First-principles data

crystal  space group  functional  V/N [Å^3/atom]  observed
Ta-Ir compound TaIr7  Fm-3m  r2SCAN  14.5  -
TaMgLaCaO6  Pc  r2SCAN  12.3  -
MgNa2Si5O12 clinopyroxene  -  r2SCAN  10.2  volume = 10.20 Å³/atom (diffraction)
Rb3BaCe2S6  C2/m  r2SCAN+rVV10  30.4  -